PBEsol run on cubic BAs finished: Poisson's ratio (Hill average) = 0.152, longitudinal speed of sound in a polycrystal = 7.719 km/s, transverse speed of sound in a polycrystal = 4.946 km/s, elastic Debye temperature = 677.1 K [measured: Poisson's ratio = 0.22 (cubic), Debye temperature = 668 K (single crystal, calorimetric, low-temperature heat capacity)]
PET-OMAD-S (machine-learned potential) run on rock-salt CsCl finished: Poisson's ratio (Hill average) = 0.304, longitudinal speed of sound in a polycrystal = 2.612 km/s, transverse speed of sound in a polycrystal = 1.385 km/s, elastic Debye temperature = 133.8 K [measured: CsCl (CsCl structure, Pm-3m): transverse speed of sound = 1.585 km/s (polycrystal, derived from elastic constants and density, VRH average); CsCl (CsCl type, Pm-3m): longitudinal speed of sound = 2.809 km/s (298 K, Hill average from single-crystal constants, ultrasonic pulse), Debye temperature = 160.5 K (298 K, from elastic constants, Hill average from single-crystal constants); CsCl (cubic, Pm-3m): Poisson's ratio = 0.27 (293 K, polycrystal average from single-crystal data)]
PBEsol run on rock-salt RbH (Fm-3m) finished: Poisson's ratio (Hill average) = 0.205, longitudinal speed of sound in a polycrystal = 2.983 km/s, transverse speed of sound in a polycrystal = 1.817 km/s, elastic Debye temperature = 201.7 K
PBE run on rock-salt SrSe finished: Poisson's ratio (Hill average) = 0.231, longitudinal speed of sound in a polycrystal = 4.182 km/s, transverse speed of sound in a polycrystal = 2.475 km/s, elastic Debye temperature = 259.4 K
PET-OMAD-S (machine-learned potential) run on CsCl-type CsI (Pm-3m) finished: Poisson's ratio (Hill average) = 0.226, longitudinal speed of sound in a polycrystal = 2.203 km/s, transverse speed of sound in a polycrystal = 1.311 km/s, elastic Debye temperature = 120.9 K [measured: Poisson's ratio = 0.27 (cubic, 293 K, polycrystalline average calculated from single-crystal elastic data), longitudinal speed of sound = 2.225 km/s (CsCl type, 286 K, Hill average of single-crystal elastic constants, ultrasonic pulse), transverse speed of sound = 1.276 km/s (CsCl type, 286 K, Hill average from single-crystal constants, ultrasonic pulse), Debye temperature = 102 K (from measurements near half the Debye temperature)]
r²SCAN run on NbMo (Cmme) finished: Poisson's ratio (Hill average) = 0.344, longitudinal speed of sound in a polycrystal = 5.848 km/s, transverse speed of sound in a polycrystal = 2.853 km/s, elastic Debye temperature = 373.2 K [measured: Nb0.5Mo0.5 (alloy, bcc, Im-3m): Debye temperature = 380 K (calorimetric)]
AM05 run on CsBr (Pm3̄m), on the lattice of CsCl finished: Poisson's ratio (Hill average) = 0.266, longitudinal speed of sound in a polycrystal = 3.002 km/s, transverse speed of sound in a polycrystal = 1.696 km/s, elastic Debye temperature = 171.4 K [measured: unstrained CsBr (CsCl structure, Pm-3m): longitudinal speed of sound = 2.464 km/s (polycrystal, derived from elastic constants and density, VRH average), Debye temperature = 123 K (298 K, from Debye-Waller factors, X-ray/neutron diffraction or Mossbauer); unstrained CsBr (CsCl type, Pm-3m): transverse speed of sound = 1.408 km/s (single crystal, 298 K, Hill average of single-crystal constants, ultrasonic pulse); unstrained CsBr (phase not stated): Poisson's ratio = 0.256 (polycrystal, 80 K, Hill average computed from single-crystal elastic constants)]
PBEsol run on NiSe₂ (Pa3̄) finished: Poisson's ratio (Hill average) = 0.310, longitudinal speed of sound in a polycrystal = 4.917 km/s, transverse speed of sound in a polycrystal = 2.579 km/s, elastic Debye temperature = 337.1 K [measured: Debye temperature = 297 K (calorimetric, low-temperature limit)]
PET-OMAD-S (machine-learned potential) run on cubic CdSe (F4̄3m) finished: Poisson's ratio (Hill average) = 0.369, longitudinal speed of sound in a polycrystal = 3.539 km/s, transverse speed of sound in a polycrystal = 1.611 km/s, elastic Debye temperature = 177.7 K [measured: CdSe (P63mc): Poisson's ratio = 0.37, longitudinal speed of sound = 3.68 km/s (polycrystal, 295 K, ultrasonic pulse-echo), transverse speed of sound = 1.54 km/s (300 K), Debye temperature = 181 K]
PBEsol run on rock-salt PbSe (Fm3̄m) finished: Poisson's ratio (Hill average) = 0.268, longitudinal speed of sound in a polycrystal = 3.334 km/s, transverse speed of sound in a polycrystal = 1.877 km/s, elastic Debye temperature = 203.8 K [measured: Poisson's ratio = 0.291 (isotropic average of measured elastic constants), longitudinal speed of sound = 3200 m/s, or 3.2 km/s (300 K, ultrasonic pulse-echo), transverse speed of sound = 1750 m/s, or 1.75 km/s (300 K, ultrasonic pulse-echo), Debye temperature = 138 K (200 K, calorimetric)]
PBEsol run on CdTe, +3.6% biaxial strain in the (001) plane finished: Poisson's ratio (Hill average) = 0.334, longitudinal speed of sound in a polycrystal = 3.131 km/s, transverse speed of sound in a polycrystal = 1.564 km/s, elastic Debye temperature = 159.7 K [measured: unstrained CdTe (zincblende, F-43m): Poisson's ratio = 0.41, longitudinal speed of sound = 3.4 km/s (300 K), transverse speed of sound = 1.7 km/s (300 K), Debye temperature = 160 K (calorimetric, low-temperature limit)]
PW91 run on Al₃Rh (Pm3̄m) finished: Poisson's ratio (Hill average) = 0.360, longitudinal speed of sound in a polycrystal = 6.021 km/s, transverse speed of sound in a polycrystal = 2.814 km/s, elastic Debye temperature = 385.7 K
LDA run on KF (Fm-3m) finished: Poisson's ratio (Hill average) = 0.294, longitudinal speed of sound in a polycrystal = 5.097 km/s, transverse speed of sound in a polycrystal = 2.754 km/s, elastic Debye temperature = 353.9 K [measured: Poisson's ratio = 0.275 (NaCl structure, polycrystal, 298 K, Voigt-Reuss-Hill average of single-crystal constants, from single-crystal elastic constants), longitudinal speed of sound = 4.64 km/s (298 K), transverse speed of sound = 2.59 km/s (at 298 K), Debye temperature = 336 K (cubic)]
PBEsol run on Mo2IrCu (Pmm2) finished: Poisson's ratio (Hill average) = 0.317, longitudinal speed of sound in a polycrystal = 5.782 km/s, transverse speed of sound in a polycrystal = 2.994 km/s, elastic Debye temperature = 414.1 K
r²SCAN run on cubic Laves phase Al₂Lu (Fd3̄m) finished: Poisson's ratio (Hill average) = 0.182, longitudinal speed of sound in a polycrystal = 5.332 km/s, transverse speed of sound in a polycrystal = 3.323 km/s, elastic Debye temperature = 408.2 K [measured: Debye temperature = 269 K (MgCu2 type, from Bloch-Grüneisen fit to resistivity, Bloch-Grüneisen resistivity fit)]
PBEsol run on HgTe (F-43m) finished: Poisson's ratio (Hill average) = 0.354, longitudinal speed of sound in a polycrystal = 2.787 km/s, transverse speed of sound in a polycrystal = 1.325 km/s, elastic Debye temperature = 136.0 K [measured: Poisson's ratio = 0.35 (290 K, Hill average from single-crystal stiffnesses), longitudinal speed of sound = 2.76 km/s (298 K), Debye temperature = 148 K (zincblende, calorimetric, low-temperature limit)]
PBEsol run on bcc Li, started as bcc finished: Poisson's ratio (Hill average) = 0.360 [measured: Poisson's ratio = 0.346 (Voigt-Reuss-Hill average of measured elastic constants)]
r2SCAN+rVV10 run on rock-salt NaCl (Fm-3m) finished: Poisson's ratio (Hill average) = 0.232 [measured: Poisson's ratio = 0.26 (single crystal, 300 K, isotropic average of handbook single-crystal elastic constants)]
r2SCAN+rVV10 run on fluorite CdF₂ finished: Poisson's ratio (Hill average) = 0.362, longitudinal speed of sound in a polycrystal = 5.096 km/s, transverse speed of sound in a polycrystal = 2.368 km/s, elastic Debye temperature = 337.7 K [measured: Poisson's ratio = 0.36 (fluorite, 295 K, Hill average of single-crystal constants, ultrasonic pulse), longitudinal speed of sound = 4.838 km/s (fluorite, 295 K, Hill average of single-crystal constants, ultrasonic pulse), transverse speed of sound = 2.26 km/s (fluorite, 295 K, Hill average of single-crystal constants, ultrasonic pulse), Debye temperature = 328 K]
PBEsol run on rock-salt BaS finished: Poisson's ratio (Hill average) = 0.265, longitudinal speed of sound in a polycrystal = 4.283 km/s, transverse speed of sound in a polycrystal = 2.422 km/s, elastic Debye temperature = 253.3 K
r²SCAN run on TaW7 (Im-3m) finished: Poisson's ratio (Hill average) = 0.291, longitudinal speed of sound in a polycrystal = 5.153 km/s, transverse speed of sound in a polycrystal = 2.796 km/s, elastic Debye temperature = 367.7 K
r²SCAN run on C15 PbAu₂ finished: Poisson's ratio (Hill average) = 0.403, longitudinal speed of sound in a polycrystal = 2.831 km/s, transverse speed of sound in a polycrystal = 1.142 km/s, elastic Debye temperature = 137.7 K [measured: PbAu2 (low-temperature primitive orthorhombic, Pbcn): Debye temperature = 133 K (calorimetric, low-temperature heat capacity)]
PBEsol run on C15 Al₂La finished: Poisson's ratio (Hill average) = 0.224, longitudinal speed of sound in a polycrystal = 5.284 km/s, transverse speed of sound in a polycrystal = 3.153 km/s, elastic Debye temperature = 371.8 K [measured: Debye temperature = 352 K (calorimetric, low-temperature heat capacity)]
PET-OMAD-S (machine-learned potential) run on cubic Li₂S finished: Poisson's ratio (Hill average) = 0.175, longitudinal speed of sound in a polycrystal = 6.850 km/s, transverse speed of sound in a polycrystal = 4.300 km/s, elastic Debye temperature = 571.0 K